Computed values

NiNF (P-3m1, trigonal); r²SCAN+rVV10; ratio of bulk to shear moduli (K/G): 1.71; longitudinal sound velocity: 5.00 km s⁻¹; shear-wave speed c_s: 2.87 km s⁻¹; v_m: 3.19 km s⁻¹; Debye temperature T_D: 444 K; κ_min: 1.3 W/mK
PbSrH₂O₂ClBr (P3m1, trigonal); PBEsol; harmonic average of the effective mass of holes over crystal directions: 1.812 m_0
C₁₅H₆BrF₄N (P-1, triclinic); r²SCAN+rVV10 shifted to the HSE06 gap; n(0): 1.98; electronic contribution to the dielectric constant: 3.91; n(589 nm): 2.19; Δn (long-wavelength limit): 0.958; birefringence at 589 nm: 1.373; threshold energy for direct absorption of 1 per micrometer: 2.87 eV
Chevrel-phase Mo₆YS₈; r2SCAN; vibrational Helmholtz free energy at 50 K: 45 meV/atom; vibrational Helmholtz free energy at 100 K: 42 meV/atom; vibrational Helmholtz free energy at 200 K: 29 meV/atom; vibrational Helmholtz free energy at 298 K: 7 meV/atom; vibrational Helmholtz free energy at 600 K: -102 meV/atom; vibrational Helmholtz free energy at 1000 K: -304 meV/atom
Nb2OF8 (P2/c), interstitial F; r²SCAN+rVV10 with HSE06 band edges; ZPL position for electron capture by a center of charge 0: 3.87 eV; E_rel (e⁻ capture at q = 0): 2.42 eV; average phonon energy for electron capture in charge state 0: 47 meV; classical NMP barrier (e⁻ capture, initial charge state 0): 0.22 eV; peak emission energy E_em for electron capture at charge 0 (if radiative): 1.45 eV; free-to-bound emission linewidth at 300 K (electron capture in charge state 0): 0.93 eV
(0 1 0) CdCu₂GeS₃Se surface (Cm, monoclinic), 3.9 Å film; LDA (remark: doubtful: it includes the strain energy of another functional's geometry); specific surface energy: 0.65 J/m^2
Al17O21N3 (P1), Fe on Al's site, site 1a at 0.0 1.0 0.51; r²SCAN with HSE06 band edges; free-to-bound emission linewidth at 300 K (electron capture in charge state 0): 0.71 eV
NiRhPtAl (I-4m2); r2SCAN; mean Bader effective charge Q_B of Ni: 0.26 e; mean Bader effective charge Q_B of Rh: -0.86 e; mean Bader effective charge Q_B of Pt: -1.50 e; mean Bader effective charge Q_B of Al: 2.10 e
(10-10) CrNbP surface (P-62m, hexagonal), 11.0 Å film; PBEsol; WF: 4.07 eV
a-GeAsTeSe (atomic ratio Ge:As:Te:Se = 32:12:28:28); r²SCAN+rVV10 (remark: a learned potential made the glass; its conductivities tend to be high); Cahill-Pohl lower limit to the thermal conductivity at 300 K: 0.27 W/mK; Cahill minimum lattice thermal conductivity κ_min at high temperature: 0.28 W/mK; longitudinal acoustic (LA) sound velocity v_LA: 2.33 km s⁻¹; shear-wave velocity V_S: 1.27 km s⁻¹
NpI3 (Cmcm); r²SCAN+rVV10 shifted to the HSE06 gap; theoretical onset–gap separation (E_onset − E_gap): 0.19 eV; threshold energy for direct absorption of 10 per micrometer: 2.80 eV; direct contribution to the absorption coefficient at 589 nm: 0.00 per μm; limiting efficiency of a 0.5-micrometre-thick solar cell based on the direct absorption spectrum: 7.5 %
Rb2Zn3GeP4 (C222); r2SCAN; V_zz at the Rb nucleus: -2.20 ×10²¹ V/m²; EFG asymmetry (Rb): 0.29; magnitude of e²qQ/h at the Rb site: 7.11 MHz; frequency of the uppermost Rb NQR line: 3.60 MHz; V_zz at the Ge nucleus: -2.09 ×10²¹ V/m²; EFG asymmetry (Ge): 0.01
Hf₂NaN₃ (P-3m1, trigonal); PBEsol; atomic volume: 12.5 Å³ per atom
Fe3Pt3Cu2 (Immm); r2SCAN; Pt-site μ_spin magnitude (incl. SOC): 0.33 Bohr magnetons; total m_s (with SOC): 10.38 μB per formula unit
In₄Au₃K (P4/mmm, tetragonal); r2SCAN; V_zz at the K nucleus: 1.51 ×10²¹ V/m²; EFG asymmetry (K): 0.00; magnitude of e²qQ/h at the K site: 2.20 MHz; frequency of the uppermost K NQR line: 1.10 MHz; V_zz at the In nucleus: -1.71 ×10²¹ V/m²; EFG asymmetry (In): 0.89
amorphous Sb32Ag5Se63; r²SCAN+rVV10 (remark: a learned potential made the glass; this method failed its lab check; its conductivities tend to be low); harmonic Allen-Feldman heat conductivity at 300 K: 0.174 W/mK; thermal diffusivity (300 K): 0.128 mm²/s
HAlS₂ (R3m, rhombohedral); PBEsol; ρ: 2.352 g/cm3; ⟨d_NN⟩: 1.813 Å; unit-cell parameter a: 3.543 Å; c-axis length: 17.95 Å; average distance from the S site to its first coordination shell: 1.719 Å
Pt₅Pd₂La₅ (C2/m, monoclinic); r2SCAN; position of the reflectivity dip: 450 nm; reflectance at the dip: 43 %
CaLaCuSe3 (Cmcm); r²SCAN+rVV10; K_0: 51 GPa
Mn₂TaTi₂ (Cmcm, orthorhombic); r2SCAN; total m_s (with SOC): 0.27 μB per formula unit
Ga₅PAs₃Sb (Imm2, orthorhombic), on the lattice of Al5PAs3Sb; HSEsol; theoretical bandgap energy: 1.00 eV
CoHoGe (Pnma, orthorhombic); r2SCAN (remark: 4f moments left out); largest local moment: 1.28 Bohr magnetons; saturation magnetisation μ_0M_s: 0.00 T; unsigned degree of spin polarisation at E_F: 0.00 %; energy of the lowest non-ferromagnetic order relative to the ferromagnetic state: -65 meV per magnetic atom [expt.: saturation moment per atom = 2.833 μB (polycrystal, 5 K, SQUID magnetization at 5 T)]
Ba2YTaO6 (Fm-3m); revPBE+D3; electronic contribution to the dielectric constant: 4.58
Zn₄Au₈FeMn₃ (Pm-3m, cubic); LDA; total magnetic moment per atom: 0.90 Bohr magnetons per atom
Cr₅SrSe₈ (Cm, monoclinic); r2SCAN; intraband plasma frequency: 0.84 eV; v_F,rms: 1.39 ×10⁵ m/s; electrical resistivity times electron MFP: 113 ×10⁻¹⁶ Ω m²; ω_p,min: 0.54 eV; ω_p,max: 1.22 eV; resistivity–mean free path product along the best axis: 61.7 ×10⁻¹⁶ Ω m²
C₉H₁₆Cl₂NO₈Pr (P-1, triclinic); r²SCAN+rVV10 shifted to the HSE06 gap (remark: 4f levels left out); threshold energy for direct absorption of 1 per micrometer: 4.39 eV; theoretical onset–gap separation (E_onset − E_gap): 0.01 eV; threshold energy for direct absorption of 10 per micrometer: 4.60 eV; direct contribution to the absorption coefficient at 589 nm: 0.00 per μm; limiting efficiency of a 0.5-micrometre-thick solar cell based on the direct absorption spectrum: 0.0 %
Bi₃RbO₄Br₂ (Amm2, orthorhombic); r²SCAN shifted to the HSE06 gap; threshold energy for direct absorption of 1 per micrometer: 3.70 eV; theoretical onset–gap separation (E_onset − E_gap): 0.40 eV; threshold energy for direct absorption of 10 per micrometer: 4.15 eV; direct contribution to the absorption coefficient at 589 nm: 0.00 per μm; limiting efficiency of a 0.5-micrometre-thick solar cell based on the direct absorption spectrum: 0.5 %
chalcopyrite ZnGeAs₂ (I-42d, tetragonal); LC-ωPBE; theoretical bandgap energy: 5.80 eV [expt.: band gap = 1.15 eV]
Sn₅Bi₂S₈ (P-3m1, trigonal), hole carriers; r²SCAN + SOC (remark: The undoped crystal's own electrons and holes change the coefficient by 10 μV/K or more up to 10²⁰ per cm³ at 300 K, up to 10²⁰ at 600 K and up to 10²⁰ at 900 K, and the second set's often at heavier doping and lower temperature too. Those values hang on the overlap, and on giving electrons and holes the same relaxation time. r2SCAN can close a real gap. HSE06 gives these bands no gap); Seebeck coefficient α for a doping density of 1e+18/cm³ at 300 K: 12 μV/K; Seebeck coefficient α for a doping density of 1e+19/cm³ at 300 K: 12 μV/K; Seebeck coefficient α for a doping density of 1e+20/cm³ at 300 K: 16 μV/K; Seebeck coefficient α for a doping density of 1e+21/cm³ at 300 K: 14 μV/K
amorphous Si37As33Se30; r²SCAN+rVV10 (remark: a learned potential made the glass; its conductivities tend to be high); Cahill-Pohl lower limit to the thermal conductivity at 300 K: 0.43 W/mK; Cahill minimum lattice thermal conductivity κ_min at high temperature: 0.44 W/mK; longitudinal acoustic (LA) sound velocity v_LA: 3.30 km s⁻¹; shear-wave velocity V_S: 1.88 km s⁻¹
Ni₉Ge₂As (P4/mmm, tetragonal), In_Ge center, 1 in 8; MACE-MPA-0 (machine-learned potential); ΔE_sub: 0.98 eV
InRh₅Sr₂Si₂ (P4/mbm, tetragonal); r2SCAN (remark: metallic, and in good metals electrons carry most of the heat); ratio of bulk to shear moduli (K/G): 3.67; longitudinal sound velocity: 4.43 km s⁻¹; shear-wave speed c_s: 1.98 km s⁻¹; v_m: 2.23 km s⁻¹; Debye temperature T_D: 256 K; κ_min: 0.69 W/mK